EuCd2P2 (P-3m1): calculated and measured properties

Lattice constant a: experiment: 4.325 Å (trigonal CaAl2Si2-type, 298 K, XRD); 4.324 Å (powder X-ray diffraction) | calculated: revPBE 4.396 Å; hybrid DFT (HSE06) 4.344 Å; AM05 4.285 Å; DFT (LDA) 4.235 Å; RPBE 4.41 Å; DFT (r2SCAN) 4.332 Å; DFT-PBEsol 4.281 Å; BEEF-vdW 4.39 Å; r2SCANh 4.332 Å; vdW-DF-cx 4.301 Å; PBE0 4.341 Å; DFT-PBE 4.359 Å; rev-vdW-DF2 4.331 Å; HSEsol 4.296 Å
Band gap: experiment: 1.23 eV (4 K, infrared transmission edge) | calculated: DFT (r2SCAN) 0.00 eV; DFT-PBE 0.00 eV; PBE0 1.54 eV; BEEF-vdW 0.00 eV; DFT (LDA) 0.00 eV; rVV10 0.00 eV; optB88-vdW 0.00 eV; hybrid DFT (HSE06) 0.93 eV; AM05 0.00 eV; vdW-DF-cx 0.00 eV; RPBE 0.00 eV; revPBE+D3 0.00 eV; r2SCAN+U, with Eu²⁺ and U = 5 eV, on the r2SCAN structure 0.85 eV; revPBE 0.00 eV
Net moment: experiment: 1.38 μB (saturation moment per atom, trigonal CaAl2Si2-type, 1.8 K, magnetometry) | calculated: DFT-PBEsol 1.399 μB/atom; r2SCAN+rVV10 1.4 μB/atom; B3LYP 1.4 μB/atom; vdW-DF-cx 1.398 μB/atom; hybrid DFT (HSE06) 1.4 μB/atom; HSEsol 1.4 μB/atom; r2SCAN+D3 1.4 μB/atom; DFT (r2SCAN) 1.4 μB/atom; DFT-PBE 1.398 μB/atom; DFT (LDA) 1.397 μB/atom; PBE0 1.4 μB/atom; PBE+D3 1.4 μB/atom; AM05 1.4 μB/atom; BEEF-vdW 1.398 μB/atom
Lattice constant c: experiment: 7.177 Å (trigonal CaAl2Si2-type, 298 K, XRD) | calculated: DFT-PBE 7.073 Å; optB86b-vdW 6.982 Å; DFT (LDA) 6.83 Å; DFT (r2SCAN) 7.096 Å; r2SCAN+D4 7.075 Å; hybrid DFT (HSE06) 7.202 Å; rVV10 7.094 Å; rev-vdW-DF2 6.996 Å; B3LYP 7.351 Å; HSE06+D3 7.024 Å; PBE0 7.196 Å; r2SCAN+D3 7.05 Å; DFT-PBEsol 6.919 Å; vdW-DF-cx 6.939 Å